Computed values

DFT (r2SCAN) gives tetragonal Ag<sub>2</sub>SO<sub>4</sub> (space group I-42m) an electronic permittivity of 3.12, an ionic permittivity of 7.39, a refractive index of 1.77, a birefringence of 0.018, a reflectance below the gap of 0.077 and an electronic polarisability of 10.4 Å³ per formula unit. When Ag2SO4 (Fddd) is measured, the refractive index is 1.758.
DFT (PBEsol) predicts that tetragonal ZrS (space group P4/nmm) has a lattice constant a of 3.579 Å, a lattice constant c of 5.397 Å, a density of 5.922 g/cm³ and a mean distance to the nearest neighbour of 2.591 Å. When it is measured, a = 3.55, c = 6.31 Å (diffraction).
DFT (r2SCAN) gives monoclinic CaNi<sub>3</sub>P<sub>2</sub> (space group C2/m) a states at the Fermi level of 0.54 per eV per atom.
r2SCAN+rVV10 gives triclinic C<sub>6</sub>H<sub>6</sub>LaNO<sub>8</sub>S (space group P-1) an energy of formation of -1.04 eV per atom.
DFT (r2SCAN) gives CsCl-type RhAl a reflectance at 589 nm of 45.07 %, a refractive index at 589 nm of 2.776, an extinction coefficient at 589 nm of 2.441 and an extinction coefficient at 193 nm of 1.732.
r2SCAN+SOC gives conduction electrons in trigonal CaCd<sub>2</sub>As<sub>2</sub> (space group P-3m1) (remark: The undoped crystal's own electrons and holes change the coefficient by 10 μV/K or more up to 10¹⁸ per cm³ at 900 K, and the second set's often at heavier doping and lower temperature too. Those values hang on the gap, and on giving electrons and holes the same relaxation time. r2SCAN usually makes a gap too narrow. HSE06 gives these bands a gap of 0.87 eV) a Seebeck coefficient at 600 K (doping 1e+18 per cm³) of -331 μV/K, a Seebeck coefficient at 600 K (doping 1e+19 per cm³) of -176 μV/K and a Seebeck coefficient at 600 K (doping 1e+20 per cm³) of -88 μV/K.
DFT (PBEsol) predicts that the (010) surface of LaScC (space group Pmmn) (4.6 Å film) has a surface energy of 0.96 J/m².
HSE06+SOC gives conduction electrons in monoclinic Ag<sub>2</sub>As<sub>3</sub> (space group C2/m) a highest power factor over relaxation time (300 K) of 11 ×10¹⁰ W/(m K² s), a highest power factor over relaxation time (600 K) of 34 ×10¹⁰ W/(m K² s) and a highest power factor over relaxation time (900 K) of 56 ×10¹⁰ W/(m K² s).
G0W0+BSE predicts that Li3WO3F3 (space group R3) has a binding energy of the lowest direct exciton of 2.976 eV, an energy of the lowest bright exciton of 5.939 eV and a refractive index at 589 nm with excitons of 1.711.
r2SCAN+rVV10 predicts that non-crystalline Zn<sub>22.1</sub>Hf<sub>7.1</sub>Sn<sub>6.7</sub>In<sub>5.8</sub>O<sub>58.3</sub> (remark: a learned potential made the glass) has a harmonic heat capacity (500 K) of 0.444 J/(g K) and a harmonic heat capacity (600 K) of 0.457 J/(g K).
r2SCAN+SOC predicts that holes in the valence band of tetragonal Cs<sub>3</sub>CdCl<sub>5</sub> (space group I4/mcm) (remark: The holes are so heavy that they may hop rather than move in bands, which the calculation assumes) has a Seebeck coefficient at 600 K (doping 1e+18 per cm³) of 786 μV/K, a Seebeck coefficient at 600 K (doping 1e+19 per cm³) of 587 μV/K, a Seebeck coefficient at 600 K (doping 1e+20 per cm³) of 388 μV/K and a Seebeck coefficient at 600 K (doping 1e+21 per cm³) of 184 μV/K.
DFT (r2SCAN) gives tetragonal Zr<sub>2</sub>Fe<sub>2</sub>Ga (space group P4/mbm) (remark: metallic, and in good metals electrons carry most of the heat) a bulk over shear modulus of 2.64, a longitudinal sound speed of 4.89 km/s, a transverse sound speed of 2.45 km/s, a mean sound speed of 2.75 km/s, a Debye temperature of 320 K and a minimum lattice thermal conductivity of 0.83 W/(m K).
hybrid DFT (HSE06) predicts that In-site Ba (BaIn) in non-crystalline InGaZnO<sub>4</sub> (average over sites) (remark: this method missed its lab check; a learned potential made the glass; only 1 of 6 sites gave a value) has a vertical level above valence band (charge -1 to 0) of 0.20 eV and a vertical level below conduction band (charge -1 to 0) of 2.50 eV.
DFT (PBEsol) gives tetragonal Y<sub>2</sub>Pt<sub>5</sub>P<sub>2</sub> (space group P4/mmm) a shear modulus (Hill average) of 45.27 GPa, a Young's modulus (Hill average) of 125.0 GPa, an elastic constant C11 of 223.2 GPa, an elastic constant C12 of 129.3 GPa, an elastic constant C13 of 154.6 GPa and an elastic constant C33 of 259.5 GPa.
DFT (r2SCAN) predicts that rhombohedral Ta<sub>2</sub>Co<sub>3</sub>Ru (space group R-3m) has a calculated band gap of 0.00 eV.
strained cells' levels (r2SCAN, without spin-orbit coupling) predicts that cubic Cu<sub>3</sub>Sn<sub>2</sub>Ge<sub>3</sub>P<sub>6</sub> (space group I-43m) (temperature: 600, bands: hse06, carriers: electrons, doping: 19) has an electrons' deformation potential of 1.4 eV.
SOGGA gives tetragonal Ru<sub>6</sub>CoNi<sub>3</sub> (space group P4mm) (lattice parameters set to Fe<sub>6</sub>CoNi<sub>3</sub> values) a density of states within about 0.2 eV of the Fermi level of 1.157 states/eV per atom and a largest spin moment on one atom of 0.000 μB.
DFT (r2SCAN) predicts that NaPd3H2 (space group Cmmm) has a states at the Fermi level of 0.24 per eV per atom.
DFT (r2SCAN) gives a nanosheet of rhombohedral RhMn<sub>3</sub>Te<sub>8</sub> (space group R-3m) (number of layers: 1) a work function of 4.92 eV.
r2SCAN+rVV10 gives PtV5Te12 (space group Cm) a magnetisation of 0.19 T and a spin polarisation at Fermi level of 36 %.
DFT (r2SCAN) predicts that orthorhombic Th<sub>2</sub>Hg<sub>3</sub>Sn<sub>3</sub> (space group Pmmm) has a states at the Fermi level of 0.55 per eV per atom.
r2SCAN+SOC predicts that trigonal AgAsTeO<sub>6</sub> (space group P-31c) (remark: The undoped crystal's own electrons and holes change the coefficient by 10 μV/K or more up to 10¹⁸ per cm³ at 600 K and up to 10¹⁹ at 900 K, and the second set's often at heavier doping and lower temperature too. Those values, of which some even have their sign reversed, hang on the gap, and on giving electrons and holes the same relaxation time. r2SCAN usually makes a gap too narrow. HSE06 gives these bands a gap of 2.06 eV) has a undoped carriers of each sign (600 K) of 6e+16 per cm³ and a undoped carriers of each sign (900 K) of 1.5e+18 per cm³.
DFT (r2SCAN) predicts that rhombohedral Na<sub>4</sub>CrRh<sub>3</sub>S<sub>8</sub> (space group R-3m) has a mean electron mass of 0.51 electron masses.
DFT (r2SCAN) predicts that TmNiBi (space group F-43m) has a mean electron mass of 0.58 electron masses.